Computed values

compound, symmetry, case, functional, result, experimental value
orthorhombic BaCaBi3, #52, -, r2SCAN+rVV10, average net Bader charge per Ba atom 1.24 e; average net Bader charge per Ca atom 1.39 e; average net Bader charge per Bi atom -0.88 e, -
triclinic C14H6Dy2K2O18, #2, -, r2SCAN+rVV10, V/N 11.4 Å^3/atom, "volume 11.81 Å³/atom (293 K, diffraction)"
Hf2(CN2)N2, P-3m1, -, r²SCAN, strongest infrared line wavenumber 2112 cm-1; intensity of the strongest infrared line 6315 km/mol; total infrared intensity 13170 km/mol; maximum polar LO phonon wavenumber 2237 cm-1, -
monoclinic Ba6IrP2Br3, #12, at 600 K, r2SCAN+rVV10, "a-axis phonon thermal conductivity κph 0.85 W/(m K); phonon thermal conductivity along b 0.77 W/(m K); κL,c 0.57 W/(m K)", -
orthorhombic Ca2NiAu, #38, -, r²SCAN, absorption cross section per unit volume of a small sphere in water from 400 to 700 nm 23 μm²/μm³; absorption cross section per unit volume of a small sphere in water from 700 to 1350 nm 6.8 μm²/μm³, -
cubic TlVBr6, #216, -, GW (G0W0 from r2SCAN), photon energy at which the absorption coefficient reaches 10 μm⁻¹ 2.185 eV; reflectance R at λ = 589 nm 31.28 %; index of refraction n for 589 nm light 3.511; Im(ñ) at 589 nm 0.293; index of refraction n for 193 nm light 2.254; Im(ñ) at 193 nm 1.434, -
rhombohedral Ba7Sn(BO3)6, #148, -, r²SCAN, average atomic basin volume of barium from Bader analysis 24.1 Å³; average atomic basin volume of tin from Bader analysis 10.1 Å³; average atomic basin volume of boron from Bader analysis 1.7 Å³; average atomic basin volume of oxygen from Bader analysis 16.0 Å³, -
tetragonal Cu2AlBS4, #82, "(101)-oriented surface, outermost layer S, subsurface B, S and Al, from the bulk band edges", r²SCAN, VBM depth below vacuum 5.73 eV, -
α-quartz GeO2, #152, -, AM05, V/N 14.0 Å^3/atom, "volume 13.54 Å³/atom (298 K, diffraction)"
triclinic CuAlCOCl4, #2, "(010)-oriented surface, outermost layer a half-occupied layer of Cl, subsurface O, from the bulk band edges", r2SCAN+rVV10, E_vac − E_CBM 3.09 eV, -
trigonal Ti6In2N, #164, on the lattice of Ti6Al2N, LDA, mean density of states in a window of roughly ±0.2 eV centred on EF 1.174 states/eV per atom, -
monoclinic CsSrPS4, #11, -, r2SCAN+rVV10, cesium electric field gradient (Vzz) 6.03 ×10²¹ V/m²; quadrupole asymmetry parameter for cesium 0.89; Cs quadrupolar coupling magnitude 0.500 MHz; highest zero-field quadrupole resonance frequency of the Cs nuclei 0.098 MHz; strontium electric field gradient (Vzz) -3.92 ×10²¹ V/m²; quadrupole asymmetry parameter for strontium 0.62, -
triclinic Li(CF4)3(PF6), #2, -, r2SCAN+rVV10, "calculated smallest direct band-gap energy Eg,dir 8.65 eV", -
CsInF4, Pbcm, -, r²SCAN, average net Bader charge per Cs atom 0.93 e; average net Bader charge per In atom 2.20 e; average net Bader charge per F atom -0.78 e, -
cubic Gd3Bi5O12, #217, -, r2SCAN and HSE06, ε∞ 4.64; ionic dielectric constant 13.7; n 2.15; birefringence Δn 0.000; reflectance in the transparent region below the gap 0.134; electronic contribution to the polarizability 44.4 Å³ per formula unit, -
tetragonal Sr3TiVO7, #107, -, r2SCAN+U, modulus of rigidity 85.6 GPa; Young modulus 216 GPa; Poisson's ratio ν 0.26; density 5.13 g/cm³; incompressibility K 149 GPa; elastic anisotropy (universal index) 0.12, -
tetragonal KN3, -, -, r²SCAN, largest phonon frequency in the Brillouin zone 2168 cm-1; highest LO phonon frequency at Γ 2168 cm-1; arithmetic mean of the phonon frequencies 492 cm-1; Debye temperature from the mean phonon frequency 945 K; maximum phonon gap 739 cm-1; zero-point energy 91.6 meV per atom, -
In2TeSe2, C2/m, -, r2SCAN+rVV10 shifted to the HSE06 gap, "calculated onset–gap separation (E_onset − E_gap) 0.27 eV; direct absorption edge (α = 10 μm⁻¹) 1.87 eV; linear absorption coefficient (direct transitions, 589 nm) 14 per μm; ideal PCE at 0.5 μm absorber thickness (direct transitions only) 22.9 %", -
CuGa(SO4)2, C2/m, -, r²SCAN, hull distance 41 meV per atom; cohesive energy (E_coh) 4.35 eV per atom; density 3.57 g/cm³, -
orthorhombic CaTiN2, #59, -, PET-OMat-S (machine-learned potential), B0 121 GPa, -
tetragonal Mn4Co3Po, #99, -, r²SCAN, density 7.85 g/cm³; cohesive energy (E_coh) 3.74 eV per atom; density of states at the Fermi level 0.377 per eV per atom, -
tetragonal AgInSnTe4, #82, -, r2SCAN with spin–orbit coupling, spin-orbit splitting energy Δ0 of the valence band 0.70 eV; magnitude of the valence-band spin splitting 0.00 meV; valence-band spin-splitting constant 0.34 eV Å; conduction-band spin splitting Δc 0.00 meV; spin-splitting parameter α of the conduction band 0.34 eV Å, -
monoclinic ZrCr5P3, #11, "Cr_Zr + Zr_Cr antisite pair, charge: 0", r²SCAN, antisite pair formation energy (nearby sites) 2.01 eV, -
monoclinic MnAlPaO5, #15, -, HSE06, "calculated smallest direct band-gap energy Eg,dir 3.42 eV; bandgap calculated with spin–orbit coupling (SOC) 3.14 eV", -